r2SCAN run on RhCu4 [I4/mmm, no. 139] finished: D_calc = 9.884 g/cc, mean distance to the closest neighbouring atom = 2.528 Å, cell parameter a = 2.613 Å, unit-cell edge length c = 17.57 Å, average distance from the Rh site to its 12 nearest neighbors = 2.615 Å
r2SCAN run on AgAlSiSe4 [I-4, no. 82], under uniaxial strain of +2% in the [001] direction, other dimensions fixed finished: computed lowest direct band-gap energy E_dir = 2.636 eV
r2SCAN+rVV10 with HSE06 band edges run on trigonal MgI2(01-11)/rhombohedral NaErS2(10-14) heterostructure (remark: 4f levels left out) finished: VBO (film − the substrate) = -0.188 eV, CBO (film − the substrate) = 0.813 eV
r2SCAN+rVV10 run on Hg3HfTe2F6 [P-3m1] finished: Hg 5d orbital occupancy per atom = 9.9, Hg 5d-band center vs. VBM (occupied states) = -5.40 eV, Hf 5d orbital occupancy per atom = 1.5, Hf 5d-band center vs. VBM (occupied states) = -3.48 eV, Te 5s orbital occupancy per atom = 1.9, Te 5s-band center vs. VBM (occupied states) = -10.17 eV
PBEsol with spin–orbit coupling run on LaAgSb2 [P4/nmm, no. 129] finished: free-carrier plasma frequency = 4.0 eV, vF,rms = 0.68 ×10⁶ m/s, Allen–Dynes logarithmically averaged phonon energy = 11 meV, λ-weighted rms phonon frequency √⟨ω²⟩ = 13 meV, electron-phonon coupling constant λ times mean square phonon energy = 51 meV², energy below which phonons contribute 50% of the EPC constant λ = 12 meV; vs lab value: plasma energy 5.01 eV (single crystal, in the basal plane, 295 K, reflectivity)
r2SCAN run on ScPt9Sn2 [P4/mmm, no. 123] finished: Sc-3d N(EF) per eV per Sc atom = 0.10, Pt-5d N(EF) per eV per Pt atom = 0.55, Sn-5s N(EF) per eV per Sn atom = 0.036, Sn-5p N(EF) per eV per Sn atom = 0.074
r2SCAN run on (01-12) BiTeF surface [R-3m, no. 166] finished: surface energy γ = 0.27 J/m²
r2SCAN+rVV10 run on ZrPoS [P3m1] finished: ⟨V_Bader⟩(Zr) = 14.3 Å³, ⟨V_Bader⟩(Po) = 39.4 Å³, ⟨V_Bader⟩(S) = 29.8 Å³
r2SCAN+rVV10 run on a-SiC (ρ = 2.86 g/cm³) (remark: a learned potential made the glass) finished: Cahill-Pohl lower limit to the thermal conductivity at room temperature = 1.6 W/m-K, high-temperature amorphous limit of thermal conductivity (Cahill–Pohl) = 2.6 W/m-K, P-wave velocity VP = 10.6 km s⁻¹, shear wave velocity = 6.74 km s⁻¹
r2SCAN run on La2Mg4NiCu [Amm2] finished: G = 26.8 GPa, Young's modulus of elasticity = 68.2 GPa, Poisson coefficient = 0.28, D_calc = 4.52 g/cc, hydrostatic bulk modulus = 50.5 GPa, universal elastic anisotropy (AU) = 1.1
PBEsol run on MgZn5S3Te3 [P3m1], neutral Zn vacancy (site 2 of 5), 36-atom cell finished: computed occupied-unoccupied gap = 0.000 eV
r2SCAN run on cesium orthovanadate [Pnma, no. 62] finished: ⟨V_Bader⟩(Cs) = 34.6 Å³, ⟨V_Bader⟩(V) = 7.6 Å³, ⟨V_Bader⟩(O) = 18.3 Å³